Computed values

Within r²SCAN+rVV10, Ag3Na4Cl7 (space group I4/mmm) is found to have a volume of 21 Å³/atom.

HgRb2Te2 (space group Cmc21) was studied in r²SCAN+rVV10, where its volume equals 40 Å³/atom.

NiCr3Ba2As4 (space group P-1) was studied in DFT-r2SCAN, where its volume equals 22 Å³/atom.

PtPbI6 (space group R-3) was studied in optB86b-vdW, where its volume equals 37 Å³/atom.

Au2Sc (space group I4/mmm) was studied in MACE-MPA-0 (machine-learned potential), where its volume equals 19 Å³/atom.

gallium arsenide (+1.2% uniaxial strain along [110]) was studied in PET-OMat-S (machine-learned potential), where its volume equals 24 Å³/atom. In the lab, unstrained GaAs (F-43m) shows a volume of 22.59 Å³/atom (diffraction).

Within DFT-PBEsol, Zr5Cu3Te12 (space group P-3m1) is found to have a volume of 27 Å³/atom.

Within DFT-r2SCAN, Al3CuCo (space group P3m1) is found to have a volume of 14 Å³/atom.

CoNi4Ga6 (space group P4/mmm) was studied in DFT-r2SCAN, where its volume equals 13 Å³/atom.

Within DFT-PBEsol, SiZr3O8 (space group R-3m) is found to have a volume of 10 Å³/atom.

Within DFT-r2SCAN, barium thioaluminate (space group I422) is found to have a volume of 26 Å³/atom.

CaPbF6 (space group Fm-3m) was studied in r²SCAN+rVV10, where its volume equals 20 Å³/atom.

RhLuI (space group P-3m1) was studied in r²SCAN+rVV10, where its volume equals 28 Å³/atom.

Within PW91, Rh3Hf (space group Pm-3m) is found to have a volume of 15 Å³/atom. Measurements on it find a volume of 14.96 Å³/atom (diffraction).

ordered NbAs0.25P0.75 (space group Pmm2) (+1% biaxial strain in the (001) plane) was studied in DFT-PBEsol, where its volume equals 16 Å³/atom.

Within r²SCAN+rVV10, La2ZnSb4 (space group P-4m2) is found to have a volume of 28 Å³/atom.

Within DFT (LDA), Na4ICl3 (space group Pm-3m) is found to have a volume of 24 Å³/atom.

InNi2Dy4Ge4 (space group C2/m) was studied in DFT-PBE, where its volume equals 20 Å³/atom. Experiment gives it a volume of 19.69 Å³/atom (293 K, diffraction).

yttrium dititanate (space group P21) was studied in DFT-r2SCAN, where its volume equals 12 Å³/atom. In the lab, Y2Ti2O7 (Fd-3m) shows a volume of 11.70 Å³/atom (293 K, diffraction).

rock-salt rubidium hydride (space group Fm-3m) was studied in DFT-PBE, where its volume equals 28 Å³/atom. Measurements on RbH (Fm-3m) find a volume of 27.50 Å³/atom (diffraction).

GaBNAs (space group P-6m2) (+0.5% biaxial strain in the (0001) plane) was studied in DFT (LDA), where its volume equals 15 Å³/atom.

Within r²SCAN+U, Li4Ni3Ti2O9 (space group C2/m) is found to have a volume of 9 Å³/atom.

PbMgSe2 (space group P4/mmm) was studied in PET-OMAD-S (machine-learned potential), where its volume equals 25 Å³/atom.

Within r²SCAN+rVV10, CrMnTlO4 (space group P1) is found to have a volume of 14 Å³/atom.